| Formula | Space group | Theory | Result | expt. |
|---|---|---|---|---|
| BaTeO<sub>3</sub> (barium tellurite) | R3m, rhombohedral | DFT (r2SCAN) | ε<sub>∞</sub> 4.47; minimum optical phonon frequency at q = 0 9 1/cm; highest optical phonon frequency for q → 0 including the nonanalytic term 702 1/cm; average frequency of the IR-active modes 84 1/cm | - |
| Ti2CO2 | P-3m1 | DFT (r2SCAN) | ε<sub>∞</sub> 13.11 | - |
| Cs<sub>8</sub>Hf<sub>4</sub>AsF<sub>21</sub> | P321, trigonal | DFT (r2SCAN) | ε<sub>∞</sub> 2.67; minimum optical vibrational frequency -34 1/cm; highest optical phonon frequency for q → 0 including the nonanalytic term 579 1/cm; maximum principal refractive index n<sub>max</sub> 1.78; largest principal value of Z*(Hf) 9.95 e | - |
| Rb<sub>2</sub>Na<sub>3</sub>(CN<sub>2</sub>)<sub>2</sub>(N<sub>3</sub>) | Fmmm, orthorhombic | DFT-PBEsol | ε<sub>∞</sub> 2.89; minimum optical phonon frequency at q = 0 61 1/cm; highest optical phonon frequency for q → 0 including the nonanalytic term 2181 1/cm; ν(Na) for oscillation in unison with its own images 166 1/cm | - |
| GeAs<sub>2</sub>Te<sub>4</sub> | R-3m, rhombohedral | DFT (r2SCAN) | ε<sub>∞</sub> 66.26 | - |
| LiBaCl<sub>3</sub> | I4/mcm, tetragonal | DFT (r2SCAN) | ε<sub>∞</sub> 3.10; minimum optical phonon frequency at q = 0 -24 1/cm; highest optical phonon frequency for q → 0 including the nonanalytic term 339 1/cm | - |
| Ag<sub>3</sub>(SeO<sub>4</sub>)Cl | P-43m, cubic | DFT (r2SCAN) | ε<sub>∞</sub> 4.07; minimum optical phonon frequency at q = 0 35 1/cm; highest optical phonon frequency for q → 0 including the nonanalytic term 844 1/cm; average frequency of the IR-active modes 71 1/cm | - |
| ZnIn2Se4 | I-4 | DFT (r2SCAN) | ε<sub>∞</sub> 6.89 | ZnIn2Se4 (I-4): electronic permittivity 6.84 (film, nanostructure, transmittance and reflectance) |
| Tl2I3Br | P4/nmm | DFT (r2SCAN) | ε<sub>∞</sub> 6.18 | - |
| BaHSBr | P63mc | DFT (r2SCAN) | ε<sub>∞</sub> 3.16 | - |
| α-Ga2O3 | R-3c | DFT (r2SCAN) | ε<sub>∞</sub> 4.01; minimum optical phonon frequency at q = 0 158 1/cm; highest optical phonon frequency for q → 0 including the nonanalytic term 704 1/cm; average frequency of the IR-active modes 319 1/cm | electronic permittivity 3.69 (α, corundum) |
| KAgCl<sub>2</sub> (potassium dichloroargentate) | Pmn2<sub>1</sub>, orthorhombic | DFT (r2SCAN) | ε<sub>∞</sub> 3.02; minimum optical phonon frequency at q = 0 34 1/cm; highest optical phonon frequency for q → 0 including the nonanalytic term 214 1/cm; average frequency of the IR-active modes 80 1/cm | - |
| Pb<sub>3</sub>SnTe<sub>4</sub> | R-3m, rhombohedral | DFT (r2SCAN) | ε<sub>∞</sub> 27.71 | Sn0.25Pb0.75Te (alloy, Fm-3m): electronic permittivity 38 (film, 300 K, infrared reflectivity) |